According to r²SCAN, cubic CoMgNaH6 [F-43m, no. 216] has a V/N of 7.8 Å³/atom.
At the r²SCAN level, MAX-phase GaTi2N shows a V/N of 12.9 Å³/atom.
According to vdW-DF3-opt2, tetragonal Mo2LaSi2C [P4/mmm, no. 123] has a V/N of 16.3 Å³/atom.
At the r²SCAN+U+rVV10 level, rhombohedral CoTl3Na3Br8 [R-3m, no. 166] shows a V/N of 31.2 Å³/atom.
At the r²SCAN level, monoclinic HfMgCu2O4 [P2/m, no. 10] shows a V/N of 12.5 Å³/atom.
At the r²SCAN+U level, orthorhombic Mn2Mg3O7 [Cmc21, no. 36] shows a V/N of 9.4 Å³/atom.
According to PBEsol, orthorhombic Pb2Y [Cmcm, no. 63] ((100) in-plane biaxial strain of +0.75%) has a V/N of 27.7 Å³/atom. As measured, unstrained Pb2Y (Cmcm) has a volume of 27.77 Å³/atom (diffraction).
According to r²SCAN, rhombohedral ordered LiTa0.75Nb0.25O3 [R3, no. 146] has a V/N of 10.5 Å³/atom.